Simulation summary

Within PET-OMat, harmonic (on a structure that the potential relaxed and DFT didn't), Ba2Ni3C6 (P-3m1, #164) is found to have a ratio of the lowest phonon gap's upper edge to its lower (1 if there is no gap) by a learned potential of 1, a zero-point energy by a learned potential of 93.6 meV per atom, a vibrational entropy at 298 K by a learned potential of 254 J/(mol K) and a harmonic heat capacity at 298 K by a learned potential of 182 J/(mol K).
LaCu6P2 (P4/mmm, #123) was studied in PBEsol, quasi-harmonic to first order, at constant pressure, with the electrons' part, if any, where its heat capacity at constant pressure at 300 K by PBEsol equals 217.8 J/(mol K).
Within GGA-PBEsol, LISe (LiInSe2) (R-3m, #166) is found to have an entropy at 298.15 K of 150.44 J/(mol K). In the lab, LiInSe2 (Pna21) shows a standard entropy of 146.6 J/(mol K) (298.15 K, adiabatic calorimetry).
Within PBEsol, quasi-harmonic to first order, at constant pressure, with the electrons' part, if any, Ni3Si7P10 (Pmm2, #25) is found to have a heat capacity at constant pressure at 300 K by PBEsol of 414 J/(mol K).
Cs3LaI4Br2 (P-4, #81) was studied in r²SCAN+rVV10, harmonic, where its ratio of the lowest phonon gap's upper edge to its lower (1 if there is no gap) by r2SCAN equals 1.24, its zero-point energy by r2SCAN equals 12.3 meV per atom and its vibrational entropy at 298 K by r2SCAN equals 576 J/(mol K).
Within PET-OMAD-S (machine-learned potential), HfTi2N3 (I4/mmm) is found to have a lowest optical phonon at the zone centre (negative if imaginary) of 154.4 cm⁻¹, a mean linear thermal expansion coefficient at 300 K of 6.698 10⁻⁶/K, a mean Grüneisen parameter at 300 K of 1.604, a heat capacity at constant pressure at 300 K of 114.90 J/(mol K) and an entropy at 298.15 K of 109.62 J/(mol K).
ErCuSb2 (P4/nmm) was studied in r²SCAN, harmonic, at constant volume, where its harmonic heat capacity at 298 K by r2SCAN equals 97.2 J/(mol K).
K3BaSbTe (Pmma, #51) was studied in r²SCAN+rVV10, quasi-harmonic to first order, at constant pressure, with the electrons' part, if any, where its heat capacity at constant pressure at 300 K by r2SCAN equals 154.8 J/(mol K).